Calculations on Ag8Te (space group I4/mmm, No. 139) with r²SCAN yield a reflectivity at 450 nm of 57 %, a reflectivity at 550 nm of 61 %, a reflectivity at 633 nm of 69 % and a reflectivity at 650 nm of 69 %.
With r2SCAN+rVV10, we obtain for amorphous Si22Sb12Se39Te27 (remark: a learned potential made the glass; its conductivities tend to be high) a k_min(300 K) in the Cahill-Pohl model of 0.24 W/m·K, a Cahill minimum lattice thermal conductivity κ_min at high temperature of 0.24 W/m·K, a longitudinal wave velocity of 2.16 km s⁻¹ and a vT of 1.15 km s⁻¹.
Calculations on Rb6TeSF2 (space group Fm-3m, No. 225) with PBEsol (remark: doubtful: the cell and its end members may not have kept one structure) yield an alloy formation enthalpy from the Pm-3m parent compounds Rb3TeF and Rb3SF of 7.138 meV/atom.
Calculations on Sc10HfZrAg8 (space group I4/mmm) with r²SCAN yield a formation enthalpy of -0.22 eV per atom.
Calculations on the (11-20) surface of LaMgPd (space group P-62m) (ending in half a plane of Mg over 2 La) with r²SCAN yield a workfunction of 2.63 eV.
With r²SCAN, we obtain for AcOsH5 (space group Cmcm, No. 63) an electron m* (∥ c) of 0.33 mₑ, an electron effective mass along the a axis of 2.9 mₑ and an electron effective mass me* along the b direction of 3.2 mₑ.
With revPBE, we obtain for 2-MnP4 a theoretical smallest direct gap of 0.53 eV. As measured, MnP4 (monoclinic 8-layer (8L), C2/c) has a band gap of 0.28 eV (single crystal, thermal gap, twice the resistivity activation energy, resistivity vs temperature).
With r2SCAN+D3(BJ), we obtain for a 2D form of As2S2Se (space group P21/c, No. 14) (2-layer slab) a cleavage energy of 0.35 J/m².
With r2SCAN+rVV10, we obtain for platinum(100) on a boron suboxide (0001) substrate, lattice match 3 a smallest cross-interface atomic separation of 2.03 Å and an interface dipole Δ of 0.273 eV.
With HSE06, we obtain for CaMnF6 (space group Fm-3m) a maximum site-projected spin moment of 2.862 μ_B.
With r2SCAN+rVV10, we obtain for silica(100) [P41212] on a scandium oxide (110) substrate a smallest cross-interface atomic separation of 1.63 Å.
With r²SCAN, we obtain for Ti2Ir3In (space group P4/mmm, No. 123) a DOS at the Fermi level of 0.51 per eV per atom.
Calculations on ZrTi2SnS8 (space group P2/m) (+1.5% biaxial strain in the (001) plane) with mBEEF yield a theoretical electronic band gap of 0.30 eV.
Calculations on WCo2Al3 (space group P4/mmm, No. 123) with PBEsol yield a minimum optical phonon frequency ω_min at the Γ point (imaginary modes negative) of 99.05 cm-1.
Calculations on La2IrIn8 (space group P4/mmm, No. 123) with r²SCAN yield a cell volume per atom of 25.3 Å^3/atom. When it is measured, the volume is 24.79 Å³/atom (293 K, diffraction).
With r²SCAN, we obtain for Zr2TiO6 (space group Pbcn, No. 60) a theoretical density of 5.51 g/cm^3 and an E_compound − E_competing phases of 16 meV/atom.
Calculations on Cs2NaSmCl6 (space group Fm-3m) with r2SCAN+rVV10 yield a cell volume per atom of 31.0 Å^3/atom.
Calculations on the V(Mg) defect in ordered Mg0.5Hg0.5SnP2 (space group I-4, No. 82) with r2SCAN+rVV10 with HSE06 band edges (remark: further charges may be stable) yield an emission FWHM at 300 K for hole capture in charge state 0 of 0.22 eV.
Calculations on ordered Sn0.5Ge0.5Si2N4 (space group Pm, No. 6) with GFN1-xTB (tight binding) yield a bulk modulus B of 142 GPa.
With r2SCAN+rVV10, we obtain for Tl3YPu2Se6 (space group C2/m, No. 12) a ΔE to next VB (same spin) of 0.00 eV.
Calculations on Cs2NpBr4F2 (space group C2/m, No. 12) with r2SCAN+rVV10 shifted to the HSE06 gap yield a photon energy at which the direct absorption coefficient reaches 1 μm⁻¹ of 3.33 eV, a theoretical E_onset − Eg of 0.16 eV, a photon energy at which the direct absorption coefficient reaches 10 μm⁻¹ of 5.62 eV, an α_direct at λ = 589 nm of 0.00 per μm and an ideal solar cell efficiency η (thickness L = 0.5 μm, direct absorption) of 0.5 %.
Calculations on Sr2ScInSe5 (space group Cmc21, No. 36) with r2SCAN+rVV10 yield a bulk-to-shear modulus ratio of 1.77, a speed of longitudinal sound waves of 3.94 km s⁻¹, a transverse sound velocity of 2.24 km s⁻¹, an average elastic wave velocity vm of 2.49 km s⁻¹, a Debye temperature θD of 248 K and a glass limit of κ_lat of 0.53 W/m·K.
Calculations on Mo3VS4Se4 (space group Imm2, No. 44) with PBEsol+DMFT yield a largest long-lived d-shell local moment in the paramagnetic state of 0.296 μ_B and a highest instantaneous on-site magnetic moment of the d electrons of 1.813 μ_B.
With r2SCAN+U, we obtain for La3VO6 (space group Cmc21, No. 36) (at 600 kelvin) a phonon frequency at which cumulative κ_lat reaches 50% of the total of 47 cm-1 and a phonon frequency at which cumulative κ_lat reaches 90% of the total of 186 cm-1.
Calculations on SrZn2YTe4 (space group P2/m, No. 10) with HSE06 yield a bulk modulus B of 37 GPa.
With r²SCAN, we obtain for TmAgTe2 (space group P-421m) a formation enthalpy of -1.06 eV per atom.
Calculations on the neutral V(P) defect (site 3 of 3) in In4Al3P3As4 (space group P1, No. 1) (42-atom cell, chemical potentials of the pure elements) with HSE06 (remark: doubtful: it includes the strain energy of another functional's geometry) yield an E_form of 3.27 eV.
With r2SCAN shifted to the HSE06 gap, we obtain for ordered Zr0.5Ti0.5O2 (space group P1, No. 1) an index of refraction at 589 nm for light polarized almost perpendicular to the ac-plane of 2.22, a refractive index (589 nm, 28° from c) of 2.32 and a RI at 589 nm (vibration direction 30° from a) of 2.36.
Calculations on CaMg14NiO16 (space group Pmmm, No. 47) (at 600 kelvin) with r2SCAN+U yield a phonon frequency at which cumulative κ_lat reaches 50% of the total of 87 cm-1 and a phonon frequency at which cumulative κ_lat reaches 90% of the total of 268 cm-1.
Calculations on Li2WO4 (space group R-3, No. 148) (at 600 kelvin) with r²SCAN yield a phonon frequency at which cumulative κ_lat reaches 50% of the total of 35 cm-1 and a phonon frequency at which cumulative κ_lat reaches 90% of the total of 92 cm-1.
With HSE06+D3, we obtain for CdCl2-type FeCl2 (remark: D3 may have made this false) a formation enthalpy of -1.43 eV per atom. Experiment gives FeCl2 (R-3m) a formation enthalpy of -341.7 kJ/mol (lawrencite, 298.15 K).
Calculations on the (031) surface of NaCuSe2 (space group Pnnm) with r²SCAN yield a γ_surf of 0.29 J/m².